DFT results

## Cs3Cu3As2 (cesium copper arsenide) (space group R-3m)
PBE results
calculated lowest direct bandgap: 1.31 eV

## Si2N2H3Cl13 (space group P1)
r2SCAN+rVV10 results
calculated lowest direct bandgap: 2.94 eV

## stronalsite (Na2SrAl4Si4O16)
r²SCAN results
calculated lowest direct bandgap: 5.49 eV

## Tl2WBr6 (thallium tungsten bromide) (space group I4/m)
r2SCAN+rVV10 results
calculated lowest direct bandgap: 0.36 eV

## CuSi2P3 (space group Imm2)
HSE06 results
calculated lowest direct bandgap: 0.29 eV
crystal density: 3.28 g/cm3

## KTeF5 (space group Pbcm)
HSE06 results
calculated lowest direct bandgap: 7.00 eV
calculated band gap in the presence of spin-orbit coupling: 6.79 eV

## Cu3(NH3)4Br4 (space group I4/m)
HSE06 results
calculated lowest direct bandgap: 2.51 eV
crystal density: 3.02 g/cm3
measured: Cu3(NH3)4Br4 (I4/mmm): density 3.12 g/cm³ (single crystal, X-ray density, X-ray diffraction)

## SrBiO2Cl (space group Cmcm)
HSE06 results
calculated lowest direct bandgap: 4.58 eV
calculated band gap in the presence of spin-orbit coupling: 4.22 eV
crystal density: 5.98 g/cm3
E_hull (compound itself excluded from the hull): 7 meV atom⁻¹
measured: band gap 3.5 eV (powder)

## AgAuS (silver gold sulfide) (space group Cmcm)
HSEsol results
calculated lowest direct bandgap: 1.40 eV
crystal density: 8.70 g/cm3
measured: AgAuS (petrovskaite): density 9.44 g/cm³ (X-ray density)

## MgSeO3 (space group R-3)
vdW-DF3-opt2 results
calculated lowest direct bandgap: 4.29 eV

## Cu3BO3 (space group R32)
HSE06 results
calculated lowest direct bandgap: 1.20 eV
crystal density: 4.93 g/cm3

## ordered CuGa0.5Al0.5Se2 (space group I-4)
HSE06 results
calculated lowest direct bandgap: 1.78 eV

## Cs2ZnH4 (cesium zinc hydride) (space group P-3m1)
HSE06 results
calculated lowest direct bandgap: 4.22 eV

## CsNaCl2 (space group Fddd)
PBE results
calculated lowest direct bandgap: 4.46 eV

## LaBiO2Te (space group Cmcm)
HSE06 results
calculated lowest direct bandgap: 1.96 eV

## Sr2HfReO6 (strontium hafnium rhenium oxide) (space group P21/c)
r²SCAN results
calculated lowest direct bandgap: 1.64 eV

## LaAlF6 (lanthanum aluminum fluoride) (space group Fm-3m)
HSE06 results
calculated lowest direct bandgap: 9.27 eV

## Mg2Al2SbN5 (space group Pna21)
HSE06 results
calculated lowest direct bandgap: 3.59 eV

## Be3BrF5 (space group C2)
HSE06 results
calculated lowest direct bandgap: 7.07 eV

## FrPb2FeO6 (space group Pm)
r2SCAN+U results
calculated lowest direct bandgap: 1.51 eV

## NdSmN2 (neodymium samarium nitride) (space group R-3m)
HSE06 results
remark: 4f levels left out
calculated lowest direct bandgap: 0.72 eV

## double perovskite Cs2BiCuCl6
HSEsol results
calculated lowest direct bandgap: 3.25 eV
crystal density: 4.44 g/cm3
E_hull (compound itself excluded from the hull): 11 meV atom⁻¹

## Ga2SiO5 (space group Cmc21)
r²SCAN results
calculated lowest direct bandgap: 3.41 eV

## Yb2YF7 (ytterbium yttrium fluoride) (space group C2/c)
r2SCANh results
calculated lowest direct bandgap: 1.93 eV
crystal density: 7.53 g/cm3
E_hull (compound itself excluded from the hull): 21 meV atom⁻¹